Computed values

At the r²SCAN level, the (010) surface of BaCaGaF7 in P2/c (ending in half a plane of F over 2 F) shows a specific surface energy of 0.6 J m-2.

According to GGA-PBEsol, SnRu in P6_3/mmc, no. 194 has a softest optical mode frequency at q = 0 (negative if unstable) of 123.7 cm^-1.

According to r2SCAN+rVV10 with HSE06 band edges, Mo0.25W0.75Se2 on HfNCl has an Ec(Mo0.25W0.75Se2) - Ec(HfNCl) of 0.504 eV.

According to r²SCAN, LuSF in R-3m, no. 166 has a mean atomic volume of 18 A^3/atom. Experiment gives it a volume of 18.72 Å³/atom (diffraction).